GGA-PBEsol gives M-SmTaO4 a Hubbard-I promotion energy of an f electron into empty conduction states of 7.2 eV.
r²SCAN gives CsMo2Cl7 in P21/m a total magnetic moment per atom of 0.00 Bohr magnetons per atom.
the Bethe-Salpeter equation (on r2SCAN's bands) predicts that Na2SnO2 in C2/c has a Bethe-Salpeter binding energy Eb of the first singlet exciton of 0.587 eV, an energy separation from S1 to the first bright excitonic state of 0.000 meV, an offset above S1 of the lowest singlet exciton that is not optically dark of 0.000 meV, a total oscillator strength of the first bright excitonic transition of 3.24 per nm³, a f_osc (first bright exciton, optimal polarization) of 9.7 per nm³ and a singlet–triplet energy gap ΔEST of 362.2 meV.
r²SCAN predicts that LaVBN in P4/nmm (remark: doubtful) has an E_form of -0.89 eV/atom.
r²SCAN gives Ni2MnGe in I4/mmm a total magnetic moment per atom of 1.22 Bohr magnetons per atom.
r²SCAN gives VWSi4 in Cmmm a V/N of 13.0 Å3/atom.
r²SCAN predicts that Cs2CoMnO4 in I-4 has a ρ_calc of 5.08 g cm⁻³, an energy relative to competing phases of 54 meV atom⁻¹ and a cohesive energy Ec of 4.26 eV/atom.
GGA-PBEsol predicts that 3R-LaCuO2 has a ρ_calc of 5.497 g cm⁻³, an average nearest-neighbor distance of 1.950 Å, a lattice parameter a of 3.824 Å, a length of lattice vector c of 16.78 Å and a mean bond length between the La site and its 6 nearest neighbours of 2.426 Å. Experimentally, it has a = 3.83, c = 17.1 Å (diffraction).
r2SCAN+rVV10 gives CaMnCdP2 in P21/m a mh* along the heaviest direction of 1.86 m_e, a splitting between the top two valence bands at the VBM of 0.09 eV, a minimum energy separation to the next conduction band for states near the CBM of 0.00 eV, a closest approach in energy of the top valence band to the next lower band around the VBM of 0.03 eV, a splitting between the spin-up and spin-down conduction band minima of 0.00 eV and a magnitude of the exchange splitting of the valence band edge of 0.00 eV.
HSE predicts that BaGeO3 in Cmc21 has a calculated smallest direct band-gap energy Eg,dir of 5.04 eV and a ρ_calc of 4.86 g cm⁻³. When BaGeO3 (hexagonal) is measured, the density is 4.73 g/cm³.
SevenNet-l3i5 (machine-learned potential) predicts that Pb2HfTiO6 in P4mm has a V/N of 13.9 Å3/atom.
an optimally tuned hybrid (PBE-based) gives Rb2AgPdCl5 in P4/mmm a short-range HFX fraction αSR (tuned) of 25.5 % and a Wannier spread Ω of the orbital used for tuning of 1.01 Å².
GGA-PBEsol predicts that RuIrAgCu in P3m1 (remark: without LO-TO splitting) has a maximum zone-center phonon frequency (no LO-TO splitting) of 260 1/cm.
GGA-PBEsol gives rock-salt ScN in Fm-3m a ρ_calc of 4.396 g cm⁻³, an average nearest-neighbor distance of 2.233 Å, a lattice parameter a of 4.466 Å and a mean bond length between the N site and its 6 nearest neighbours of 2.233 Å. Experimentally, it has a density of 4.21 g/cm³ (cubic, theoretical (fully dense) density) and a = 4.5 Å (diffraction).
derived from perturbation theory for the dielectric response (r2SCAN) predicts that PbSe6Br2 in C2/m has a maximum refractive index n over all polarization directions of 2.55 and a mean Born effective charge Z* of lead of 3.71 e.
r2SCAN+rVV10 gives RbCr2AsTe2 in P-6m2 an E_form of -0.61 eV/atom.
r²SCAN gives LaYRu4 in F-43m (remark: the magnetic order is undecided) a highest magnetic moment on any atom of 0.17 Bohr magnetons, a volume magnetization μ0M of 0.06 T, an absolute DOS spin polarization at EF of 42 % and a FM stabilisation energy against the most favourable competing order of 2 meV per magnetic atom.
r2SCAN+U+rVV10 gives AgFe2Cl7 in C2/c a highest magnetic moment on any atom of 3.98 Bohr magnetons, a volume magnetization μ0M of 0.00 T and a FM stabilisation energy against the most favourable competing order of -95 meV per magnetic atom.
r²SCAN predicts that Ag2CuF4 in C2/m has a ρ_calc of 6.55 g cm⁻³ and a cohesive energy Ec of 3.31 eV/atom.
r2SCAN+rVV10 gives HgWO4 in C2/c a ρ_calc of 9.31 g cm⁻³, an energy relative to competing phases of -35 meV atom⁻¹ and a cohesive energy Ec of 5.16 eV/atom. When HgWO4 (C2/c) is measured, the density is 9.212 g/cm³ (monoclinic).
r²SCAN gives MgCo2B2 in Cmmm an E_form of -0.18 eV/atom.
MACE-MPA-0 (machine-learned potential) gives SnSi5C4Ge2 in R3 a stiffness matrix element C44 of 44.04 GPa, a νH of 0.326, a Vickers hardness (empirical model) of 7.479 GPa, a vL (polycrystal) of 6.694 km/s, a speed of sound (shear waves, polycrystal) of 3.404 km/s and a θD from elastic constants of 464.2 K.
r²SCAN gives antiperovskite Ti3InC a bulk resistivity at room temperature of 43.9 uOhm cm.
r²SCAN predicts that Dy2Pd4PbBi in P4/mmm has a ρ_calc of 12.01 g cm⁻³, an energy relative to competing phases of 98 meV atom⁻¹ and an electronic DOS g(EF) of 0.41 per eV per atom.
r²SCAN predicts that ZrBeAs in P4/nmm has a total magnetic moment per atom of 0.00 Bohr magnetons per atom.
r2SCAN+rVV10 predicts that RbAgCl4 in I4/mcm has a ρ_calc of 3.09 g cm⁻³, an energy relative to competing phases of 91 meV atom⁻¹ and a cohesive energy Ec of 2.62 eV/atom.
HSE gives wolframite InTaO4 in P2/c a calculated smallest direct band-gap energy Eg,dir of 5.42 eV.
GGA-PBEsol gives 1T-TiSe2 in P-3m1 a ρ_calc of 5.49 g cm⁻³ and an electronic DOS g(EF) of 0.33 per eV per atom. Experiment gives it a density of 5.26 g/cm³ (hexagonal).
HSE06+D3 predicts that ScCdAsSe in P3m1 has a calculated E_gap of 1.19 eV.
PET-OMAD-S (machine-learned potential) predicts that hcp Y in P63/mmc has a bulk modulus B0 of 36 GPa. Measurements on it find a bulk modulus of 41.2 GPa (hexagonal).
EAM (force field) predicts that B2 MgAg in Pm-3m ((001) in-plane biaxial strain of +3%) has a frequency of the lowest Γ-point optical mode (negative values denote imaginary frequencies) of 214.9 1/cm.
r2SCAN+U gives CrWCl6F in P42/mmc a ρ_calc of 3.53 g cm⁻³ and an energy relative to competing phases of 97 meV atom⁻¹.